Calculated properties

* ordered Ge₀.₇₅Si₀.₂₅O₂ (P3₂21): r2SCAN mean static permittivity 5.5, mean polar phonon 75 meV, mean phonon 57 meV
* aluminium antimonide: r2SCAN mean static permittivity 11.4, mean polar phonon 42 meV, mean phonon 25 meV [expt.: static permittivity 12.04]
* Zn2SnO4 (P4122): r2SCAN mean static permittivity 10.6, mean polar phonon 68 meV, mean phonon 42 meV
* MgAl2O4 spinel (Fd-3m): r2SCAN mean static permittivity 7.8, mean polar phonon 101 meV, mean phonon 59 meV [expt.: static permittivity 8.2]
* In₂ZnSe₃S (P1): r2SCAN mean static permittivity 9.9, mean polar phonon 28 meV, mean phonon 19 meV
* Sn₃TiO₈ (Immm): r2SCAN mean static permittivity 18.3, mean polar phonon 78 meV, mean phonon 48 meV